First-principles data

## AlPS4 (P222, #16)
r2SCAN results
mean atomic volume: 27.4 Å³/atom
experimental value: volume 23.99 Å³/atom (diffraction)